DFT results

Be$_{2}$Zn$_{3}$S$_{4}$Se (#119), +2.4% shear strain between [100] and [001] | GW (G0W0@r2SCAN) | computed energy gap 4.18 eV
TaRuSi (Cmcm) | HSE06 hybrid DFT | computed energy gap 0.00 eV [measured: TaRuSi (oI36, Ima2): band gap = 0 eV (a metal, no gap)]
AlV3O9 (C2/c) | HSE06 hybrid DFT | computed energy gap 3.90 eV
orthorhombic MgGeN$_{2}$ | HSE06 hybrid DFT | computed energy gap 4.11 eV [measured: MgGeN2 (Pna21): band gap = 4.28 eV (film, optical transmittance)]
VW2S6 (Cm), on the lattice of TaW2S6 | vdW-DF | computed energy gap 0.00 eV
Ga$_{12}$PoS$_{11}$ (#156) | HSE06+D3 | computed energy gap 0.00 eV
HfAgSiAs (P4/nmm), on the lattice of HfCuSiAs | HSE06 hybrid DFT | computed energy gap 0.00 eV
NaTlSr$_{2}$Br$_{6}$ (#146) | HSE06 hybrid DFT | computed energy gap 4.88 eV
CdHg$_{6}$Te$_{7}$ (#160) | HISS | computed energy gap 0.40 eV
Er(ClO$_{4}$)$_{3}$ (#176) | HSE06 hybrid DFT (remark: 4f levels left out) | computed energy gap 7.26 eV
CuCd$_{2}$GaTe$_{4}$ (#31) | DFT (PBEsol) | computed energy gap 0.40 eV
Hf2Ni4ZnGa (P-3m1) | mBEEF | computed energy gap 0.00 eV
Mn$_{3}$NpO$_{6}$F$_{2}$ (#12) | r2SCAN+U | computed energy gap 0.82 eV
CsGdBeTe$_{3}$ (#63) | HSE06 hybrid DFT | computed energy gap 1.97 eV
K$_{5}$CuP$_{2}$ (#166) | HSE06 hybrid DFT | computed energy gap 1.79 eV
CrHfN$_{2}$ (#141) | HSEsol | computed energy gap 0.00 eV
B$_{5}$AlP$_{5}$As (#156) | MGGAC | computed energy gap 0.37 eV
ordered HgTe$_{0.25}$S$_{0.75}$ (#31) | GW (G0W0@HSE06) | computed energy gap 0.32 eV
SrPH (#160) | HSE06 hybrid DFT | computed energy gap 1.55 eV
CdZn2STe2 (I-4m2) | HSE06 hybrid DFT | computed energy gap 1.70 eV
MgAg$_{7}$Zn$_{4}$ (#2) | r2SCAN meta-GGA | computed energy gap 0.00 eV
Tl2NpGeSe4 (P2/m) | HSE06 hybrid DFT | computed energy gap 1.04 eV
BTe (P63/mmc) | HSE06+D3 | computed energy gap 1.90 eV
LaAl$_{4}$Am$_{3}$O$_{12}$ (#5) | HSE06 hybrid DFT | computed energy gap 2.70 eV
Cu$_{6}$SbVTe$_{8}$ (#115) | HSE06 hybrid DFT | computed energy gap 0.00 eV
Al$_{7}$NP$_{6}$ (#119) | DD-r2SCANH | computed energy gap 2.50 eV
WPd$_{4}$ (#87) | EV93 | computed energy gap 0.00 eV
C11H16N4O5 (P21) | r2SCAN+rVV10 | computed energy gap 4.29 eV
Ba5P2O2 (Ima2) | DD-RSH-CAM with spin-orbit coupling | computed energy gap 2.17 eV
Sc$_{4}$In$_{2}$O$_{9}$ (#165) | DD-RSH-CAM with spin-orbit coupling | computed energy gap 6.50 eV
Nb$_{2}$Mo$_{3}$Se$_{10}$ (#8) | r2SCAN meta-GGA | computed energy gap 0.00 eV
Mg2STe (I-42d), (110) surface, 4.3 Å film | HISS | computed energy gap 4.23 eV